First-principles data

dicesium neptunate (space group I4/mmm) was studied in DFT (r2SCAN), where its magnitude of the Np spin magnetic moment with spin-orbit coupling equals 0.88 μ_B. Within r2SCAN+rVV10, rhombohedral calcium monouranate is found to have a modulus of rigidity (G) of 70.3 GPa and a Young modulus of 184 GPa. Free carriers (electrons) in In₆Ca₂BaO₁₂ (space group P-6) was studied in r2SCAN + spin-orbit coupling, where its thermopower at room temperature for a doping level of 1e+18 cm⁻³ equals -329 μV/K, its thermopower at room temperature for a doping level of 1e+19 cm⁻³ equals -148 μV/K and its thermopower at room temperature for a doping level of 1e+20 cm⁻³ equals -40 μV/K. Within DFT (r2SCAN), a neutral vacancy on the silicon sublattice in CoZrSi (space group Pnma) (Si-rich growth conditions) is found to have a formation enthalpy of 4.09 eV. ordered Ga₀.₂Al₀.₈Sb (space group Imm2) was studied in r2SCAN+rVV10, where its net magnetic moment μ equals 0.00 μB/atom. a copper iron disulfide(101) slab (space group I-42d) (top layer half a plane of S, then Fe, S and Cu, from the bulk band edges) was studied in DFT (r2SCAN), where its E_vac − E_VBM equals 6.33 eV. Within r2SCAN+rVV10 with HSE06 band edges, a vacancy on the antimony sublattice in ordered In₀.₂Al₀.₈Sb (space group Imm2) (2b lattice site, (x, y, z) = (0, 0.5, 0.22), growth limit where this defect forms most easily) (remark: further charges may be stable) is found to have a formation energy with the Fermi level at midgap of 2.21 eV. NiYbSi₂ (space group Cmcm) was studied in DFT (r2SCAN), where its silicon 3p occupation number per atom equals 2.9 and its occupied Si 3p band center relative to the Fermi level equals -3.67 eV. GaAlB₂Sb₃As (space group Pm) was studied in DFT (r2SCAN), where its highest Gamma-point phonon wavenumber of the calculated cell equals 568.7 cm^-1 and its enthalpy of mixing ΔH_mix from the Pm end members AlB₃Sb₃As and AlGa₃Sb₃As equals 28.03 meV per atom. CrTiC₂ (space group P6₃/mmc) was studied in DFT (r2SCAN), where its average volume per atom equals 9.1 A^3/atom. Ti₃Sb (space group Cmcm) was studied in DFT (r2SCAN) (remark: metallic, and in good metals electrons carry most of the heat), where its K/G equals 2.18, its longitudinal speed of sound equals 5.54 km/s, its shear sound velocity equals 2.95 km/s, its mean sound velocity vm equals 3.30 km/s, its Debye temperature equals 377 K and its κL,min equals 0.94 W m-1 K-1. In the lab, Ti3Sb (Pm-3n) shows a Debye temperature of 251 K (polycrystal, calorimetric, T³ term of the low-temperature heat capacity). PtGe₂ (101) on top of CoSi₂ (111) was studied in r2SCAN+rVV10, where its W_sep equals 2.46 J/m^2 and its minimum distance across the interface d_min equals 2.37 Å. Within r2SCAN+rVV10, CdSnP₂ (100) on top of CuAlTe₂ (001), fit 2 is found to have a W_sep of 1.95 J/m^2, a closest atomic contact across the interface of 2.23 Å and an interface dipole Δ of -0.89 eV. Within r2SCAN+U+rVV10 shifted to the HSE06 gap, VFr₂Cl₅ (space group P4/mmm) is found to have a zero-frequency electronic refractive index of 1.71, a high-frequency dielectric constant ε∞ of 2.94, a 589 nm refractive index of 1.75, a zero-frequency electronic birefringence Δn(0) of 0.050, a double refraction for 589 nm light of 0.063 and an Abbe value of 28. Co₄MoTa (space group F-43m) was studied in SevenNet-l3i5 (machine-learned potential), where its average volume per atom equals 12.4 A^3/atom. Y2P (space group R-3m) was studied in r2SCAN+rVV10, where its unscreened free-electron (Drude) plasma energy equals 3.12 eV, its minimum Drude plasma frequency over polarization directions equals 1.85 eV, its energy of the lowest plasmon mode equals 14.59 eV, its plasmonic quality factor −ε1/ε2 at 633 nm equals 0.05, its solar absorptance of an opaque sample equals 56 % and its T_lum (film thickness 10 nm) equals 57 %. Within DFT (r2SCAN), AuYSi₃ (space group P2/m) is found to have a reflection dip wavelength λ_dip of 490 nm and a reflectivity at the dip wavelength of 50 %. NaRbTe₅ (space group Cm) was studied in r2SCAN+rVV10, where its CBM effective mass equals 0.16 m₀. Cd₂Pb₄TeSSe₄ (space group C2) (-0.8% biaxial strain parallel to (100)) was studied in M06-SX, where its calculated smallest direct gap equals 1.204 eV. ThO2 (space group Fm-3m) (-1.5% uniaxial strain along [111]) was studied in HSE06+BSE (remark: doubtful), where its binding energy of the lowest Q = 0 exciton equals 0.513 eV and its index of refraction n at a wavelength of 589 nm accounting for electron-hole attraction equals 2.185. Measurements on unstrained ThO2 (thorianite, Fm-3m) find a refractive index of 2.2 (at 589 nm). Within r2SCAN+D3(BJ), GaHgF₄ (space group P-1) (remark: doubtful) is found to have a hole effective mass (harmonic mean over directions) of 1.334 m₀. Mo₂LaF₁₁ (space group Ibam) was studied in r2SCAN+U, where its net magnetic moment μ equals 0.00 μB/atom. Within DFT (r2SCAN), NiFeLaSi₂ (space group I-4m2) is found to have a modulus of rigidity (G) of 68.5 GPa, a Young modulus of 170 GPa, a Poisson's ratio (μ) of 0.24, a density of 6.17 g/cm³, a K of 110 GPa and a universal anisotropy index (5G_V/GR + KV/KR − 6) of 0.37. Sc3Se2S2 (space group C2/m) was studied in DFT (r2SCAN), where its λ⟨ω²⟩ (r2SCAN, with any SOC correction) equals 153 meV², its Allen-Dynes logarithmic average frequency ωln (r2SCAN, any SOC correction included) equals 22.3 meV and its thermodynamic critical magnetic field at 0 K equals 0 mT. Within hybrid DFT (HSE06), Ag2CdSiTe2Se2 (space group P1) is found to have a calculated min. direct gap of 1.54 eV. Within hybrid DFT (HSE06), Sn₄PdNiOs₂Ta₄ (space group I-4) (-1.5% biaxial strain parallel to (001)) is found to have a CBM effective mass of 0.54 m₀. Hf2NiAu3Al2 (space group P3m1) was studied in DFT (r2SCAN), where its avg. Bader charge (Hf) equals 1.80 e, its avg. Bader charge (Ni) equals -1.17 e, its avg. Bader charge (Au) equals -1.89 e and its avg. Bader charge (Al) equals 1.62 e. Within DFT (r2SCAN), Au₃Pd₃Zr₂ (space group R32) is found to have a PDOS(EF) of zirconium 4d orbitals per eV per atom of Zr of 0.73, a PDOS(EF) of palladium 4d orbitals per eV per atom of Pd of 0.15 and a PDOS(EF) of gold 5d orbitals per eV per atom of Au of 0.062. Within DFT (r2SCAN), a dilute Pt solute in W2C (space group P-31m) (remark: it replaces W; with a chemical potential of 0.0 eV for the replaced atom) is found to have an E_sol relative to the pure solute element of 1.30 eV. Within DFT (r2SCAN), Hf₄N₃ (space group R3m) is found to have an RMS Fermi velocity vF,rms of 2.50 10⁵ m/s, an ωp (E ∥ a) of 2.28 eV, a plasma frequency along the b axis of 2.28 eV and a c-axis plasma frequency of 2.09 eV. Rb2LaPuO6 (space group Fm-3m) was studied in DFT (r2SCAN), where its net magnetic moment μ equals 0.00 μB/atom. Sb₃Ru deposited on a-HfO₂ was studied in DFT (r2SCAN) (remark: a learned potential made the glass), where its vacuum WF of the gate electrode with the dielectric removed equals 4.52 eV and its unrelaxed W_sep equals 0.188 J/m^2.